Q: What does r²SCAN give for FeNi2Al3 (P4/mmm, tetragonal)?
A: The electronic DOS at the Fermi energy is 0.38 per eV per atom.

Q: What does HSE give for LiFeMoO4Cl (P21/m, monoclinic)?
A: The largest absolute integrated magnetization in any Fe atomic sphere is 3.40 μ_B.

Q: What does r²SCAN give for silver zinc phosphate (P21, monoclinic)?
A: The energy separation between the two highest valence bands is 0.00 eV.

Task: estimate the r²SCAN result for TaVB (Pnma, orthorhombic).
Answer: stiffness matrix element C44 193 GPa, stiffness matrix element C55 135 GPa and stiffness matrix element C66 206 GPa

Task: estimate the r²SCAN result for LaRh6Ge4 (P-6m2, hexagonal).
Answer: unscreened Drude plasma frequency ħω_p 3.14 eV, smallest principal Drude plasma energy ħω_p 2.91 eV, lowest volume plasmon energy Ep 16.63 eV, solar absorptance at zero transmittance 45 %, T_vis of a 10 nm film 22 % and spectral extent of optical hyperbolicity 0.00 eV

Task: estimate the r2SCAN+rVV10 result for the (001) surface of AuSb2F12 (P-1) (ending in F over F and SbF, from the bulk band edges).
Answer: surface ionization potential (IP) 9.6 eV

Q: What does r²SCAN give for the La3Rh7As4 (001) surface (C2/m, monoclinic)?
A: The specific surface energy is 1.1 J/m².

Q: What does r²SCAN give for Ni3PtSi2 (P4mm)?
A: The formation energy is -0.6 eV/atom.

Q: What does r2SCAN+rVV10 give for PdSe4S2Br2 (P-1, triclinic)?
A: The average volume per atom is 26 Å³ per atom.

Q: What does GGA-PBEsol give for CaZrHf2O7 (C2, monoclinic) (biaxially strained by +2% in the (001) plane)?
A: The wavenumber of the lowest-lying optical phonon at the Brillouin zone centre (negative if imaginary) is 57.72 cm⁻¹.

Task: estimate the r2SCAN+rVV10 result for Co(0001) on Ta2O5(100) (remark: this method failed a lab check: a work of adhesion's change between two substrates).
Answer: work of separation W_sep 1.22 J/m², work of adhesion (capped at twice the metal surface energy) 1.22 J/m² and wetting angle θ 121 deg

Task: estimate the r2SCAN+rVV10 result for Y2GeTe (R-3m).
Answer: 4d-projected local density of states at the Fermi level per eV per yttrium atom 0.12, 4s-projected local density of states at the Fermi level per eV per germanium atom 0.00, 4p-projected local density of states at the Fermi level per eV per germanium atom 0.11, 5s-projected local density of states at the Fermi level per eV per tellurium atom 0.00 and 5p-projected local density of states at the Fermi level per eV per tellurium atom 0.051

Task: estimate the r²SCAN result for TiTaVIr (F-43m, cubic).
Answer: ħω_p 4.17 eV, root mean square (RMS) electron velocity on the Fermi surface 4.16 ×10⁵ m/s, product of electrical resistivity ρ and carrier mean free path λ 12.7 ×10⁻¹⁶ Ω m² and degree of transport spin polarisation -73 %

Task: estimate the HSE result for F-43m InP(110) on I-42d CuAlTe2(110) (remark: this method missed its lab check).
Answer: conduction-band edge of InP above that of CuAlTe2 -1.24 eV

Q: What does r2SCAN+SOC give for vanadium(IV) sulfide (R-3m, rhombohedral)?
A: The magnetocrystalline anisotropy coefficient is -0.32 MJ/m³, the magnetic anisotropy energy (MAE) is -0.11 meV per magnetic atom and the magnetic polarization J (spin only) is 0.21 T.

Q: What does r²SCAN give for Ag6V2O5(AsO4)2 (C2/c, monoclinic)?
A: The modulus of rigidity is 17.7 GPa, the E is 49.4 GPa, the transverse contraction ratio is 0.40, the density ρ is 6.05 g/cm³, the B is 75.9 GPa and the universal anisotropy index (5G_V/GR + KV/KR − 6) is 1.4.

Task: estimate the r2SCAN+SOC result for a neutral V-on-Ta antisite (site 3 of 3) in Ta4NbVN6 (P-6) (36-atom cell).
Answer: density of states N(E) averaged over approximately EF ± 0.4 eV 0.180 states/eV per atom

Q: What does r²SCAN give for CuAu-ordered copper indium disulfide?
A: The modulus of rigidity is 27.1 GPa, the E is 72.5 GPa, the transverse contraction ratio is 0.34, the density ρ is 4.74 g/cm³, the B is 74.2 GPa and the universal anisotropy index (5G_V/GR + KV/KR − 6) is 1.0.
Experimentally, CuInS2 (I-42d) has a bulk modulus of 75 GPa. Experimentally, CuInS2 (chalcopyrite, I-42d) has a density of 4.75 g/cm³.

Task: estimate the r2SCAN+rVV10 result for Pb(001) on MoN(10−10).
Answer: work of separation W_sep 0.90 J/m², work of adhesion (capped at twice the metal surface energy) 0.90 J/m², wetting angle θ 21 deg and interlayer distance at the interface 2.18 angstrom

Q: What does r2SCAN+rVV10 give for cubic CdSe(100) covered by HoAs(100) (remark: this method failed a lab check: work of separation)?
A: The work of separation W_sep is 0.63 J/m².

Task: estimate the r²SCAN result for DyZnIn (P63/mmc, hexagonal) (remark: metallic, and in good metals electrons carry most of the heat).
Answer: K/G 1.42, longitudinal elastic wave velocity (vl) 4.07 km/s, transverse wave speed cT 2.45 km/s, Debye-averaged speed of sound 2.71 km/s, Debye characteristic temperature 287 K and minimal lattice thermal conductivity (k_min) 0.63 W m⁻¹ K⁻¹

Task: estimate the r²SCAN result for BaYPdS3 (Cmcm, orthorhombic).
Answer: ρ × λ (worst axis) 78.4 ×10⁻¹⁶ Ω m²

Task: estimate the r²SCAN result for AgMgP2O7 (C2, monoclinic).
Answer: Vzz at the P nucleus 5.73 ×10²¹ V/m² and electric field gradient asymmetry η at the phosphorus nucleus 0.39

Task: estimate the r²SCAN result for Sc3Cu4 (I4/mmm, tetragonal).
Answer: electron population outside the atomic regions per formula unit 0.16

Q: What does r²SCAN give for Nd2O3 (P-3m1)?
A: The optical permittivity ε_opt is 4.39, the ionic part of the relative permittivity is 16.0, the refractive index is 2.10, the optical birefringence is 0.036, the sub-bandgap reflectance is 0.125 and the high-frequency polarizability α∞ is 9.81 Å³ per formula unit.
Experiment gives it a refractive index of 1.95 (at 2000 nm).

Task: estimate the r²SCAN result for MnAlB (C2/m, monoclinic).
Answer: formation energy -0.2 eV/atom

Task: estimate the r²SCAN result for Ni3Pd2AuSe8 (R3m, rhombohedral).
Answer: absolute value of the spin moment μS at the Ni site (SOC included) 0.53 μ_B and total spin magnetic moment with spin-orbit coupling 1.53 μB per formula unit

Q: What does r²SCAN give for Y4NiAl (F-43m, cubic) (remark: metallic, and in good metals electrons carry most of the heat)?
A: The K/G is 2.26, the longitudinal elastic wave velocity (vl) is 4.48 km/s, the transverse wave speed cT is 2.36 km/s, the Debye-averaged speed of sound is 2.64 km/s, the Debye characteristic temperature is 268 K and the minimal lattice thermal conductivity (k_min) is 0.60 W m⁻¹ K⁻¹.

Task: estimate the r²SCAN result for AgAu7 (Fm-3m, cubic).
Answer: real permittivity ε′ at 633 nm -11 and imaginary dielectric function ε2(633 nm) 1.3

Q: What does r²SCAN give for Ta4W3Pd (Pmmm, orthorhombic)?
A: The electronic DOS at the Fermi energy is 0.76 per eV per atom.

Task: estimate the r²SCAN result for Ag2SnF7 (C2/c, monoclinic).
Answer: F a-axis RMS displacement at 298 K 0.143 angstrom, b-axis RMS displacement of F at 298 K 0.133 angstrom and u_rms,∥c(F, 298 K) 0.158 angstrom

Q: What does r²SCAN give for CuAu6Zn2 (P42/mnm, tetragonal)?
A: The average interband dielectric loss factor ε″ over the 800–2500 nm band is 27.